Calculated properties

According to r2SCAN+D3(BJ), a 2D sheet of magnesium molybdate (MgMoO4) (space group C2/c, no. 15) (2L) has a surface IP of 8.4 eV.

At the r2SCAN+rVV10 level, BeAg2TiS4 (space group I-42m, no. 121) (-1% [100] uniaxial strain) shows a V/N of 20 Å3/atom.

According to vdW-DF-cx, the (110) surface of BaSr2Zn (space group P4mm) (11.4 Å film) (remark: doubtful) has an electronic density of states near the Fermi level (within about 0.2 eV) of 0.852 states/eV per atom.

According to r²SCAN, NaBaAlTeO6 (space group F-43m) has a V/N of 12 Å3/atom.

At the r²SCAN level, Y4AuSe3 (space group Cmmm, no. 65) shows an average Bader charge of Y of 1.75 e, an average Bader charge of Au of -2.29 e and an average Bader charge of Se of -1.58 e.

According to r2SCAN+rVV10, RbSb2 (space group C2/m, no. 12) (T/K = 600) has a median heat-carrier speed in the most thermally conductive direction of 1.1 km s⁻¹ and a median phonon scattering time for heat-carrying modes in the direction of best heat conduction of 2.7 ps.

At the r²SCAN level, CaLaN4 (space group P4/mmm, no. 123) shows a B0 of 108 GPa.

At the r²SCAN level, CaAuSn (space group Imm2, no. 44) shows an elastic constant C44 of 28.2 GPa, an elastic constant C55 of 42.9 GPa and an elastic constant C66 of 27.7 GPa.

According to HSE06+D3, a 2D sheet of tellurium trioxide (TeO3) (space group C2/m, no. 12) (1 monolayer) has a surface IP of 10.5 eV.

At the GGA-PBEsol level, Fe4Ga3Ge (space group P4/mmm) (remark: without LO-TO splitting) shows an ω_max(Γ) of 262 cm^-1.

At the r2SCAN+U and HSE06 level, Mo2Si4O7(PO4)4 (space group P-1) shows a clamped-ion dielectric permittivity ε(∞) of 2.58, an ionic dielectric constant ε_ion of 3.30, an optical index n of 1.61, a birefringence of 0.084, a sub-bandgap reflectance of 0.054 and an αe of 37.6 Å³ per formula unit.

At the r²SCAN level, Lu2Si2O7 (space group P21/c) (at 300 K) shows a phonon thermal conductivity of 6.8 W/mK, a monoisotopic lattice thermal conductivity of 6.8 W/mK, a lattice thermal conductivity of a polycrystal with 100 nm grains of 4.0 W/mK, a lattice thermal diffusivity of 3.0 mm²/s, a constant-volume volumetric heat capacity ρc_v of 2.29 MJ/(m³ K) and a specific-heat-weighted anharmonic phonon linewidth in percent of frequency of 1.6. Experiment gives Lu2Si2O7 (C2/m) a thermal conductivity of 8.7 W/(m K) (polycrystal, 295 K, steady-state thermoreflectance).